r2SCAN gives B2CCa in P42/mbc an ε′(633 nm) of 0.03 and an imaginary permittivity ε″ at 633 nm of 4.4.
r2SCAN with HSE06 band edges predicts that an oxygen vacancy in Ba3O8V2 in R-3m (Wyckoff 6c, x = 0, y = 0, z = 0.33, in the chemical potential limit that most favors the defect) (remark: further charges may be stable) has a formation energy with the Fermi level at midgap of -0.87 eV.
r2SCAN predicts that La2N2S in C2/c has a formation energy from the elements of -1.8 eV/atom.
r2SCAN gives AsBi2Rh3 in Cmc21 an average interband dielectric loss factor ε″ over the 800–2500 nm band of 40.
r2SCAN+rVV10 gives SrLaBi in I4/mmm a d ln M/d ln V of 1.25 and a bulk modulus of 35.5 GPa.
r2SCAN+rVV10 predicts that BaCl6Na2Pb in R3 has a volume per atom of 28 Å^3/atom.
r2SCAN gives GdPdCd in P-62m (remark: the magnetic order is undecided) a max. atomic moment of 7.16 Bohr magnetons, a magnetization of 1.33 T, a magnitude of the spin polarisation of the Fermi-level density of states of 18 % and an E(lowest non-FM order) − E(FM) of 2 meV per magnetic atom. As measured, it has a saturation moment per atom of 2.433 μB (4.2 K, magnetization at 5 T).
r2SCAN gives Ca2O5RhZn in Cmc21 a formation energy from the elements of -2.1 eV/atom.
r2SCAN + SOC predicts that C10H7ClN2O2 in P21 has a band gap E_g including spin-orbit coupling (r2SCAN) of 1.26 eV.
r2SCAN+rVV10 gives Bi4Hg3Sb2 in P-1 a volumetric mass density of 10.08 g/cm3, a ΔE vs. competing phases of 55 meV/atom, an atomisation energy per atom of 1.93 eV/atom and a D(E_F) of 0.28 per eV per atom.
r2SCAN gives AsOsZr in P-62m an interband ε_2 at 3 eV of 19 and an interband ε_2 at 5 eV of 10.
r2SCAN+rVV10 predicts that a hexagonal LiPd(10-10)/monoclinic Ga2O3(100) stack (remark: this method failed a lab check: work of separation) has a work of separation per unit area of 0.89 J/m².